{"compound": "CsBa2PI2", "space_group": "P-6m2", "method": "LDA", "lowest optical-branch frequency at the BZ center (negative for an imaginary mode) [cm^-1]": 39.21}
{"compound": "CoCu2", "space_group": "I4/mmm", "method": "GGA-PBEsol", "lowest optical-branch frequency at the BZ center (negative for an imaginary mode) [cm^-1]": 154.7}
{"compound": "rock-salt CZr", "space_group": "Fm-3m", "system": "(001)-plane biaxial strain: -1.5%", "method": "PET-OMAD-S (machine-learned potential)", "lowest optical-branch frequency at the BZ center (negative for an imaginary mode) [cm^-1]": 382.6}
{"compound": "ordered Zr0.5Hf0.5O2", "space_group": "P-4m2", "method": "PET-OMAD-S (machine-learned potential)", "lowest optical-branch frequency at the BZ center (negative for an imaginary mode) [cm^-1]": 99.43}
{"compound": "ordered Cd0.8Hg0.2S", "space_group": "Cm", "method": "MACE-MPA-0+D3(BJ) (machine-learned potential)", "lowest optical-branch frequency at the BZ center (negative for an imaginary mode) [cm^-1]": 27.02}
{"compound": "B2 ZrRu", "space_group": "Pm-3m", "system": "+3% biaxial strain in the (001) plane", "method": "PET-MAD-S 1.6 (machine-learned potential)", "lowest optical-branch frequency at the BZ center (negative for an imaginary mode) [cm^-1]": 149.6}
{"compound": "Ti", "space_group": "P6/mmm", "system": "(0001) biaxial strain, ε_∥ = -1.5%, ε_⊥ = 0", "method": "MEAM (force field)", "lowest optical-branch frequency at the BZ center (negative for an imaginary mode) [cm^-1]": 70.20}
{"compound": "Al3AsSb2", "space_group": "P3m1", "system": "+3% uniaxial strain along [0001]", "method": "GGA-PBEsol", "lowest optical-branch frequency at the BZ center (negative for an imaginary mode) [cm^-1]": 46.87, "κ_l,avg (300 K) [W/(m·K)]": 27.55, "lattice thermal conductivity perpendicular to the c axis at 300 K [W/(m·K)]": 29.86, "c-axis component of the lattice thermal conductivity tensor at 300 K [W/(m·K)]": 22.93, "average κ_L at 300 K (isotopically pure) [W/(m·K)]": 28.01}
{"compound": "C2HfSi", "space_group": "P3m1", "method": "PET-MAD-S 1.6 (machine-learned potential)", "lowest optical-branch frequency at the BZ center (negative for an imaginary mode) [cm^-1]": 194.7, "κ_l,avg (300 K) [W/(m·K)]": 70.55, "lattice thermal conductivity perpendicular to the c axis at 300 K [W/(m·K)]": 75.49, "c-axis component of the lattice thermal conductivity tensor at 300 K [W/(m·K)]": 60.66, "average κ_L at 300 K (isotopically pure) [W/(m·K)]": 73.63}
{"compound": "GeMgN2", "space_group": "R3m", "system": "(0001)-plane biaxial strain: +0.75%", "method": "PET-OMat-S (machine-learned potential)", "lowest optical-branch frequency at the BZ center (negative for an imaginary mode) [cm^-1]": 154.2}
{"compound": "NSiTaZr", "space_group": "R3m", "method": "LDA", "lowest optical-branch frequency at the BZ center (negative for an imaginary mode) [cm^-1]": 127.0}
{"compound": "Al2GaN4Sc", "space_group": "R-3m", "method": "GGA-PBEsol", "lowest optical-branch frequency at the BZ center (negative for an imaginary mode) [cm^-1]": 126.8, "one-third of the trace of the high-frequency dielectric tensor": 7.400, "isotropically averaged refractive index n(λ → ∞)": 2.720, "birefringence Δn (n_e − n_o)": -0.050}
{"compound": "antiperovskite Ca3OPb", "space_group": "Pm-3m", "system": "ε = +2% along [110], all other strain components zero", "method": "MACE-MPA-0 (machine-learned potential)", "lowest optical-branch frequency at the BZ center (negative for an imaginary mode) [cm^-1]": 78.76}
{"compound": "AsCHfZr", "space_group": "P4/mmm", "method": "r²SCAN", "lowest optical-branch frequency at the BZ center (negative for an imaginary mode) [cm^-1]": -75.35}
{"compound": "Co6Fe5NiPt2", "space_group": "P4mm", "method": "PET-OMat-S (machine-learned potential)", "lowest optical-branch frequency at the BZ center (negative for an imaginary mode) [cm^-1]": 47.97}
{"compound": "gamma-AlTi", "space_group": "P4/mmm", "method": "r²SCAN", "lowest optical-branch frequency at the BZ center (negative for an imaginary mode) [cm^-1]": 278.9, "300 K lattice-scattering resistivity in the basal plane [μΩ·cm]": 14.52, "e-ph resistivity at 300 K (I ∥ c) [μΩ·cm]": 26.32, "electron-phonon coupling strength λ": 0.383, "conduction-electron mean free path at 300 K [nm]": 6.118, "expt.": "AlTi (phase not stated): resistivity 48.5 μΩ cm (fused sample)"}
{"compound": "C3NbTaTi", "space_group": "I4mm", "method": "GGA-PBEsol", "lowest optical-branch frequency at the BZ center (negative for an imaginary mode) [cm^-1]": 166.3, "300 K lattice-scattering resistivity in the basal plane [μΩ·cm]": 16.54, "e-ph resistivity at 300 K (I ∥ c) [μΩ·cm]": 15.13, "electron-phonon coupling strength λ": 0.569, "conduction-electron mean free path at 300 K [nm]": 5.666}
{"compound": "D022 Al3Ti", "system": "(001)-plane biaxial strain: +0.75%", "method": "GGA-PBE", "lowest optical-branch frequency at the BZ center (negative for an imaginary mode) [cm^-1]": 196.1}
{"compound": "AlB2-type B2Nb", "space_group": "P6/mmm", "system": "ε = +2% along [11-20], all other strain components zero", "method": "GGA-PBEsol", "lowest optical-branch frequency at the BZ center (negative for an imaginary mode) [cm^-1]": 405.7, "electron-phonon coupling strength λ": 0.702, "conduction-electron mean free path at 300 K [nm]": 7.325, "expt.": "unstrained B2Nb (P6/mmm): electron–phonon coupling constant 0.36 (polycrystal, by McMillan's formula, McMillan formula from calorimetric Tc and Debye temperature)"}
{"compound": "V2TlS2", "space_group": "I4/mmm", "method": "PET-OMAD-S (machine-learned potential)", "lowest optical-branch frequency at the BZ center (negative for an imaginary mode) [cm^-1]": 41.21}
{"compound": "NbSnS4", "space_group": "P-3m1", "method": "optB88-vdW", "lowest optical-branch frequency at the BZ center (negative for an imaginary mode) [cm^-1]": 32.21}
{"compound": "LiGaO2", "space_group": "I41/amd", "method": "GGA-PBEsol", "lowest optical-branch frequency at the BZ center (negative for an imaginary mode) [cm^-1]": 172.9, "κ_l,avg (300 K) [W/(m·K)]": 8.859, "lattice thermal conductivity perpendicular to the c axis at 300 K [W/(m·K)]": 9.087, "c-axis component of the lattice thermal conductivity tensor at 300 K [W/(m·K)]": 8.403, "average κ_L at 300 K (isotopically pure) [W/(m·K)]": 8.895, "expt.": "LiGaO2 (Pna21): thermal conductivity 17 W/(m K) (single crystal, 295 K, 3-omega)"}
{"compound": "hcp Re", "system": "(0001)-plane biaxial strain: +1.2%", "method": "EAM (force field)", "lowest optical-branch frequency at the BZ center (negative for an imaginary mode) [cm^-1]": 130.5}
{"compound": "AlCuNbRh", "space_group": "P4mm", "method": "GGA-PBEsol", "lowest optical-branch frequency at the BZ center (negative for an imaginary mode) [cm^-1]": 147.1, "300 K lattice-scattering resistivity in the basal plane [μΩ·cm]": 25.65, "e-ph resistivity at 300 K (I ∥ c) [μΩ·cm]": 31.53, "electron-phonon coupling strength λ": 0.578, "conduction-electron mean free path at 300 K [nm]": 5.297}